DFT results

| formula | symmetry | system | theory | remark | result | experimental value |
|---|---|---|---|---|---|---|
| Zr8Al | I4/mmm | - | r2SCAN | - | Al-site V_zz -0.62 ×10²¹ V/m²; quadrupole asymmetry parameter for aluminum 0.00; size of the Al NMR quadrupolar coupling C_Q 2.20 MHz; highest pure quadrupole resonance frequency of aluminum 0.660 MHz | - |
| potassium copper silver antimonide (K4CuAgSb2) | C2/m | - | r2SCAN+rVV10 | - | bulk modulus B_0 21 GPa | - |
| rubidium cadmium gold sulfide (RbCdAuS2) | Pcca | - | r2SCAN+rVV10 | - | elastic constant C11 41.6 GPa; elastic constant C12 24.1 GPa; elastic constant C13 16.3 GPa; elastic constant C22 37.3 GPa; elastic constant C23 23.8 GPa; elastic constant C33 27.4 GPa | - |
| CdSbO2F | P2_1/m | two-dimensional (2D) nanosheet, 1 layer | SevenNet-0+D3(BJ) (machine-learned potential) | - | cleaving energy 0.96 J/m² | - |
| (Al2O3)0.242(ZnO)0.422(SnO2)0.335 glass | - | - | r2SCAN with HSE06's shift | a learned potential made the glass | calculated Tauc gap energy E_T 3.090 eV; refractive index n at λ = 633 nm 1.900 | - |
| HoNaRb₂F₆ | I4/m | Ho-on-Na antisite, in the growth that favours it most | r2SCAN with HSE06 band edges | further charges may be stable | formation energy in the +2 charge state with the Fermi level at the valence band maximum -13.30 eV; formation energy in the +1 charge state with the Fermi level at the valence band maximum -5.75 eV; formation energy in the 0 charge state with the Fermi level at the valence band maximum 2.21 eV | - |
| BaZnGeSe4 | Ama2 | at 300 K | r2SCAN+rVV10 | - | frequency ω at which the normalized cumulative κ_L reaches 50% 30 cm^-1; frequency ω at which the normalized cumulative κ_L reaches 90% 85 cm^-1 | - |
| O60La20Al20 glass | - | Fe_Al, mean over sites | HSE06 | this method missed its lab check; a learned potential made the glass; only 3 of 6 sites gave a value; often inside a band | ε_vert(0→+1) − E_VBM -0.13 eV; vertical charge transition level below the CBM, charge 0 to +1 5.38 eV | - |
| lithium lead copper fluoride (Li4PbCu3F12) | Im-3 | - | r2SCAN | - | saturation magnetization 0.17 T | - |
| Sr-Pt-Ag compound Sr2PtAg | Amm2 | - | r2SCAN | - | real dielectric function ε_1(633 nm) -3.6; imaginary permittivity ε″ at 633 nm 14 | - |
| C14H10F2N2O2 | P2_1/c | - | r2SCAN+rVV10 | - | convex hull distance ΔE_hull 300 meV/atom; cohesive energy per atom 5.21 eV/atom; mass density 1.62 g/cc | - |
| Cu3Au-type CrPt3 | - | +1.5% biaxial strain in the (110) plane | PBEsol | - | density of electronic states g(E) within roughly 0.2 eV on either side of the Fermi level 1.226 states/eV per atom; average Fermi velocity 3.144 10⁵ m/s; spin polarization near E_F 56.59 %; maximum spin magnetic moment on a single atom 2.691 μB; MAE (positive for easy axis) 0.322 meV/atom; K_MCA (> 0 for an easy axis) 3.522 MJ/m³ | unstrained CrPt3 (Pm-3m): ordered moment 2.88 μB (for Cr, polarized neutron diffraction) |
| Nb-Pd-Pt compound NbPdPt | Cmcm | - | r2SCAN | - | total DOS at the Fermi energy calculated with SOC 0.48 per eV per atom | - |
| strontium nickel phosphide (SrNi4P3) | P4/mmm | - | r2SCAN | - | shear modulus 43.0 GPa; Young's modulus 114 GPa; transverse contraction ratio 0.33; mass density 5.76 g/cc; K 108 GPa; universal anisotropy 0.37 | - |
| copper aluminum selenide (CuAl3Se5) | P1 | holes | HSE06 + SOC | - | maximum PF/τ at 300 K 11 ×10¹⁰ W/(m K² s); maximum PF/τ at 600 K 25 ×10¹⁰ W/(m K² s); maximum PF/τ at 900 K 33 ×10¹⁰ W/(m K² s) | - |
| Sc2H2IBr3 | P3m1 | - | rVV10 | - | bulk modulus B_0 34 GPa | - |